Calculated properties

- CaCuScTe₃ [P2₁/m]: r2SCAN + spin-orbit coupling (remark: The undoped crystal's own electrons and holes change the coefficient by 10 μV/K or more up to 10¹⁹ per cm³ at 600 K and up to 10²⁰ at 900 K, and the second set's often at heavier doping and lower temperature too. Those values, of which some even have their sign reversed, hang on the gap, and on giving electrons and holes the same relaxation time. r2SCAN usually makes a gap too narrow. HSE06 gives these bands a gap of 0.70 eV) undoped Seebeck coefficient (best conducting, 300 K) 85 μV/K, undoped Seebeck coefficient (best conducting, 600 K) 39 μV/K, undoped Seebeck coefficient (best conducting, 900 K) 18 μV/K, undoped Seebeck coefficient (second, 300 K) -246 μV/K, undoped Seebeck coefficient (second, 600 K) -179 μV/K, undoped Seebeck coefficient (second, 900 K) -148 μV/K
- amorphous Zn66W18Mg9Ga7 oxide: r2SCAN+rVV10 (remark: a learned potential made the glass; this method failed its lab check; its conductivities tend to be low) Allen-Feldman thermal conductivity (100 K) 0.397 W/(m K), Allen-Feldman thermal conductivity (150 K) 0.507 W/(m K), Allen-Feldman thermal conductivity (200 K) 0.579 W/(m K), Allen-Feldman thermal conductivity (250 K) 0.628 W/(m K), Allen-Feldman thermal conductivity (400 K) 0.705 W/(m K), Allen-Feldman thermal conductivity (500 K) 0.729 W/(m K)
- Au7GeBi2 [P-4m2]: r²SCAN plasma frequency 4.15 eV, rms Fermi velocity 6.05 ×10⁵ m/s, resistivity times mean free path 18.5 ×10⁻¹⁶ Ω m², lowest plasma frequency 2.71 eV, highest plasma frequency 4.70 eV, resistivity times mean free path along best axis 14.8 ×10⁻¹⁶ Ω m²
- CrPd₆Sn [P4/mmm]: r²SCAN volume 15.4 Å³ per atom
- Al₂Cu₂Se₃Te [Pm]: r2SCAN+D3(BJ) (remark: doubtful: it includes the strain energy of another functional's geometry) formation energy -0.46 eV per atom
- C₁₀H₇Bi₃ [P1̄], at the lattice parameters of C₁₀H₇Sb₃: r2SCAN+D3(BJ) calculated band gap 0.64 eV
- SiTeZr [P4/nmm]: r2SCAN+D4 bulk modulus 49 GPa [lab value: bulk modulus 40.9 GPa (single crystal, high-pressure single-crystal X-ray diffraction)]
- Sr2Ag3Ge [Pmm2]: r²SCAN volume 25.9 Å³ per atom
- Ir₃Mg₂Sn [P3̄m1]: r²SCAN formation energy -0.43 eV per atom
- Au₆SnY [C2/m]: r²SCAN states at the Fermi level 0.24 per eV per atom
- CdZn3SiO6 [R3m]: GGA-PBEsol (remark: doubtful: the gap is so narrow that the bands may be inverted) hole mass (harmonic mean over directions) 0.380 m_e
- Ba3Au4Sn4 [Immm]: r²SCAN bulk modulus 54 GPa